* Ga2AlSb3 (space group Cmc21): DFT (r2SCAN) enthalpy of formation -0.23 eV/atom
* ScFeAl5 (space group #123), v_Al× (11-fold site), 28 atoms per supercell, pure elements as reference: DFT (r2SCAN) formation enthalpy 2.60 eV
* Ca2SnO4 (space group #55), (001) plane strained biaxially by +3%: rigid-ion Morse (force field) average volume per atom 13.7 Å^3/atom [experiment: unstrained Ca2SnO4 (Pbam): volume = 13.02 Å³/atom (diffraction)]
* C20H26CoF8N4O10 (space group #2), (100)-oriented surface, H-terminated, with H (out of OH), C, CH, a half-occupied layer of H, N, C (out of CH2), N (out of CN), H, a half-occupied layer of C4H4, C (out of CN), 2 H (out of CH2), a half-occupied layer of H, H, 2 H, O (out of OH), 2 O and F beneath: r2SCAN+rVV10 atom-projected moment m of the Co atoms closest to the surface 2.60 μB
* Pb2BiAuTe2S3 (space group Pmmn): r2SCAN+rVV10 main component Vzz of the EFG tensor at Pb -18.3 ×10²¹ V/m², η of the EFG at Pb 0.05, main component Vzz of the EFG tensor at Bi -32.3 ×10²¹ V/m², η of the EFG at Bi 0.01, absolute value of the nuclear quadrupole coupling constant of bismuth 329 MHz, highest NQR transition frequency for Bi 54.9 MHz
* Ti4GaSiC2 (space group #187): DFT (r2SCAN) C_abs/V of a small sphere in water (400–700 nm) 14 μm²/μm³, C_abs/V of a small sphere in water (700–1350 nm) 4.9 μm²/μm³
* BaAg2GeSe2S2 (space group #5), CB electrons: r2SCAN with spin–orbit coupling (remark: The undoped crystal's own electrons and holes change the coefficient by 10 μV/K or more up to 10¹⁸ per cm³ at 900 K, and the second set's often at heavier doping and lower temperature too. Those values hang on the gap, and on giving electrons and holes the same relaxation time. r2SCAN usually makes a gap too narrow. HSE06 gives these bands a gap of 1.29 eV) Seebeck coefficient α for a doping density of 1e+18/cm³ at 600 K -520 uV/K, Seebeck coefficient α for a doping density of 1e+19/cm³ at 600 K -324 uV/K, Seebeck coefficient α for a doping density of 1e+20/cm³ at 600 K -146 uV/K, Seebeck coefficient α for a doping density of 1e+21/cm³ at 600 K -59 uV/K
* SrGeTeO6 (space group #149), v_Ge, in the growth environment that most promotes this defect: r2SCAN with HSE06 band edges formation energy in the -4 charge state with the Fermi level at the valence band maximum 20.67 eV
* IrNb on amorphous Al2O3: DFT (r2SCAN) (remark: a learned potential made the glass) work function of the separated electrode 3.83 eV, unrelaxed work of adhesion 2.78 J m-2
* Sc12HfAl3 (space group #123): DFT (r2SCAN) ωp 1.69 eV, rms Fermi velocity ⟨v_F²⟩^(1/2) 1.83 ×10⁵ m/s, figure of merit ρ0λ 35.0 ×10⁻¹⁶ Ω m², minimum plasma frequency 1.37 eV, largest intraband plasma frequency 1.83 eV, electrical resistivity times electron mean free path (ρ·λ) for transport along the best axis 29.8 ×10⁻¹⁶ Ω m²
* NiO2 (space group #166), 2D sheet, 1-layer: DFT (LDA) cleavage energy Ecl 0.29 J m-2
* In (space group I4/mmm): DFT-PBEsol density 7.45 g/cc, decomposition energy ΔEd (compound minus competing phases) 0 meV atom⁻¹, DOS at EF 0.42 per eV per atom [experiment: density = 7.31 g/cm³ (distorted ccp)]
* Al4SbAs3 (space group #215), v_As, in the growth environment that most promotes this defect: r2SCAN+rVV10 with HSE06 band edges formation energy in the +3 charge state with the Fermi level at the valence band maximum 1.99 eV, formation energy in the +2 charge state with the Fermi level at the valence band maximum 2.15 eV, formation energy in the +1 charge state with the Fermi level at the valence band maximum 1.98 eV, formation energy in the 0 charge state with the Fermi level at the valence band maximum 2.75 eV, formation energy in the -1 charge state with the Fermi level at the valence band maximum 3.26 eV
* Rb2NaRhI4Br2 (space group #12), under 1 GPa pressure: DFT (r2SCAN) static k value 8.7
* Zr2InN (space group P63/mmc), +1.5% uniaxial strain along [0001], other dimensions held: DFT (r2SCAN) lowest zone-centre optic mode frequency (negative when imaginary) 62.71 1/cm
* AlVO4 (space group C2/m), interstitial H: r2SCAN with HSE06 band edges donor level (+/0) above Ev 2.62 eV, donor level (+/0) below Ec 1.26 eV
* Sc5AsS4 (space group #71): DFT (r2SCAN) room-temperature resistivity 32.0 micro-ohm cm
* Cs3MnO3 (space group P-1): r2SCAN+U shear modulus G 12 GPa, tensile modulus 33 GPa
* Mg5ZnO6 (space group R32), B substituting for Zn, site fraction 1/4: r2SCAN+SOC theoretical width of the largest electronic gap close to EF 3.500 eV, theoretical energy of the lowest unoccupied state relative to the highest occupied state 0.000 eV
* Zr2MnRu (space group #225): DFT (r2SCAN) ε″ (interband, 0.5 eV) 37, ε″ (interband, 0.75 eV) 38, ε″ (interband, 1 eV) 32, ε″ (interband, 1.25 eV) 22, ε″ (interband, 1.5 eV) 20, ε″ (interband, 2 eV) 19
* CdGeO3 ilmenite (space group #148): optB86b-vdW density 6.73 g/cc, decomposition energy ΔEd (compound minus competing phases) 3 meV atom⁻¹ [experiment: CdGeO3 (diopside type, C2/c): density = 5.7 g/cm³ (direct density measurement)]
* C10H10N2O (space group #2): r2SCAN+rVV10 2p orbital population per N atom (occupied states) 3.5, occupied N 2p band center relative to the valence band maximum -5.03 eV
* Y3Pt2Au (space group #65): DFT (r2SCAN) hyperbolic spectral bandwidth Δ(ħω) 0.00 eV, average interband ε₂ between 800 and 2500 nm 11
* thortveitite-type Sc2Ge2O7: G0W0 with spin-orbit coupling theoretical VBM–CBM gap 7.11 eV